## half-Heusler PtMgSb
PBEsol + spin-orbit coupling results
electron phonon coupling lambda: 0.36
three lowest branches share of lambda: 56 %
superconducting temperature: 0.00 K
superconducting temperature anisotropic: 0.00 K
Sommerfeld coefficient with phonon enhancement: 3.9 mJ/(K² mol of formula units)
states of both spins at Fermi level: 0.40 per eV per atom

## ZrTi3N4 in Pm-3m
DFT-r2SCAN results
electron phonon coupling lambda: 0.90
three lowest branches share of lambda: 37 %
superconducting temperature: 15 K
superconducting temperature anisotropic: 15 K
superconducting temperature by McMillan's formula: 16 K
superconducting temperature by Allen and Dynes formula: 17 K

## Rh3CaB2 in P6/mmm
DFT-r2SCAN results
electron phonon coupling lambda: 0.14
three lowest branches share of lambda: 23 %
superconducting temperature: 0.00 K
superconducting temperature anisotropic: 0.00 K
Sommerfeld coefficient with phonon enhancement: 2.7 mJ/(K² mol of formula units)
states of both spins at Fermi level: 0.17 per eV per atom

## AgCu7 in P4/mmm
DFT-r2SCAN results
electron phonon coupling lambda: 0.15
three lowest branches share of lambda: 23 %
superconducting temperature: 0.00 K
superconducting temperature anisotropic: 0.00 K
Sommerfeld coefficient with phonon enhancement: 6.1 mJ/(K² mol of formula units)
states of both spins at Fermi level: 0.28 per eV per atom

## DyPd2Sn in Fm-3m
DFT-r2SCAN results
electron phonon coupling lambda: 1.54
three lowest branches share of lambda: 82 %
superconducting temperature without 4f moments: 5.7 K
superconducting temperature anisotropic without 4f moments: 5.8 K
superconducting temperature by McMillan's formula without 4f moments: 5.4 K
superconducting temperature by Allen and Dynes formula without 4f moments: 6.1 K

## Sn2Zn2Ba in P4/nmm
PBEsol + spin-orbit coupling results
electron phonon coupling lambda: 0.43
three lowest branches share of lambda: 25 %
superconducting temperature: 0.23 K
superconducting temperature anisotropic: 0.32 K
superconducting temperature by McMillan's formula: 0.29 K
superconducting temperature by Allen and Dynes formula: 0.29 K

## skutterudite NiP3
DFT-r2SCAN results
electron phonon coupling lambda: 0.57
three lowest branches share of lambda: 6 %
superconducting temperature: 4.8 K
superconducting temperature anisotropic: 5.2 K
superconducting temperature by McMillan's formula: 5.3 K
superconducting temperature by Allen and Dynes formula: 5.4 K

## SrPd2P2 in I4/mmm
DFT-r2SCAN results
electron phonon coupling lambda: 0.53
three lowest branches share of lambda: 44 %
superconducting temperature: 1.2 K
superconducting temperature anisotropic: 1.6 K
superconducting temperature by McMillan's formula: 1.4 K
superconducting temperature by Allen and Dynes formula: 1.4 K
lab value: electron–phonon coupling constant 0.42 (single crystal, by McMillan's formula), superconducting temperature 0.7 K (by heat capacity, on a single crystal)

## Ti4Ga3Al in Pmmm
DFT-r2SCAN results
electron phonon coupling lambda: 0.34
three lowest branches share of lambda: 25 %
superconducting temperature: 0.00 K
superconducting temperature anisotropic: 0.46 K
Sommerfeld coefficient with phonon enhancement: 16 mJ/(K² mol of formula units)
states of both spins at Fermi level: 0.64 per eV per atom

## CuScGe in P-62m
DFT-r2SCAN results
electron phonon coupling lambda: 0.11
three lowest branches share of lambda: 17 %
superconducting temperature: 0.00 K
superconducting temperature anisotropic: 0.00 K
Sommerfeld coefficient with phonon enhancement: 1.2 mJ/(K² mol of formula units)
states of both spins at Fermi level: 0.15 per eV per atom

## TiU3Ge5 in P63/mcm
DFT-PBEsol results
electron phonon coupling lambda (carriers by spin, minority): 0.27
transport electron phonon coupling (carriers by spin, minority): 0.28

## PtMg2Sr in Cmcm
PBEsol + spin-orbit coupling results
electron phonon coupling lambda: 0.25
three lowest branches share of lambda: 27 %
superconducting temperature: 0.00 K
superconducting temperature anisotropic: 0.00 K
Sommerfeld coefficient with phonon enhancement: 6.1 mJ/(K² mol of formula units)
states of both spins at Fermi level: 0.52 per eV per atom